First-principles data

formula, symmetry, functional, atomic volume [Å³/atom], experiment
ScY2GaN4, R-3m, DFT (PBEsol), 12.3, -
hcp Y, P63/mmc, PET-OMAD-S (machine-learned potential), 31.3, volume 33.01 Å³/atom (diffraction)
rhombohedral Co2Ge3S3, R-3, DFT (PBE), 16.5, -
trigonal Re2Ta, P-3m1, DFT (PBEsol), 15.5, -
hexagonal AlB2, P6/mmm, PW91, 8.7, -
tetragonal MgO2Sr, P4/mmm, rigid-ion Morse (force field), 14.0, -
trigonal AlBaHSi, P3m1, DFT (PBEsol), 20.4, -
ThAuIn, P-62m, r2SCAN meta-GGA, 24.6, -
matlockite-type ClGdO, -, DFT (PBE), 17.8, -
orthorhombic CsF6Pb2Rb, Amm2, r2SCAN meta-GGA, 21.9, -
hexagonal LaZn5, P6/mmm, DFT (PBE), 17.6, "volume 18.36 Å³/atom (296 K, diffraction)"
tetragonal As2CaIrRh, I-4m2, r2SCAN meta-GGA, 18.8, -
monoclinic HNa5O8P2, Cm, r2SCAN meta-GGA, 12.7, -
famatinite-type AsCu3Se4, -, r2SCAN meta-GGA, 21.4, -
orthorhombic CFe2SiTh, Cmcm, r2SCAN meta-GGA, 14.7, -
monoclinic C4K2N4Pt, P21/c, HSE06 hybrid DFT, 21.3, C4K2N4Pt (Pccn): volume 19.88 Å³/atom (diffraction)